According to hybrid DFT (HSE06), tetragonal FePdTeO$_6$(101) [#102] (O termination above Te, O and O, from the bulk band edges) has a surface ionisation energy of 6.6 eV. As measured, PbZr0.6Ti0.4O3 (alloy, R3m) has a refractive index of 2.45 (film, at 800 nm, ellipsometry). According to hybrid DFT (HSE06), Pb5Zr3Ti2O15 [Cm] has an electronic part of the relative permittivity (ε$_{el}$) of 5.48, a refr. index of 2.34, a linear birefringence of 0.090, a below-bandgap Fresnel reflectance of 0.161 and a high-frequency polarizability α$_∞$ of 49.5 Å³ per formula unit.